Computed values

1. Mo₃W (Immm): r²SCAN bulk modulus B 285 GPa
2. Ca₄SiGe₃ (Cm), constrained to the Sr₄SiGe₃ lattice: PBEsol bulk modulus B 24 GPa
3. Ag₅SbTe₄ (C2/m): r²SCAN+rVV10 bulk modulus B 52 GPa
4. IrSn4 (Ccce): r²SCAN bulk modulus B 83 GPa
5. wurtz-kesterite ZnLi₂GeSe₄: r²SCAN bulk modulus B 37 GPa
6. InI₂Br (P1): r²SCAN+rVV10 bulk modulus B 14 GPa
7. Fe7P4 (P-6m2): r²SCAN bulk modulus B 158 GPa
8. Hf3PdNi2 (P4/mmm): r²SCAN bulk modulus B 161 GPa
9. TiAgIn (P63/mmc): PET-OMAD-S (machine-learned potential) bulk modulus B 109 GPa
10. Ag₄CaLi₂ (I4/mmm): r²SCAN bulk modulus B 52 GPa
11. SrCaAu2As2 (Pmma): r²SCAN bulk modulus B 66 GPa
12. orthorhombic strontium zirconium trioxide (Pnma): r²SCAN bulk modulus B 160 GPa [experiment: bulk modulus = 157 GPa (powder, quoted from McKnight et al. and Knight and Bull)]
13. Ag₂CuSc₃ (P4/mmm): r²SCAN bulk modulus B 91 GPa
14. ZnCoTi (Cmcm): r²SCAN bulk modulus B 142 GPa
15. Pt₉FeV₂ (P4/mmm): PET-OMat-S (machine-learned potential) bulk modulus B 220 GPa
16. Ba₄Se₂BrCl₃ (Cm): PBEsol bulk modulus B 33 GPa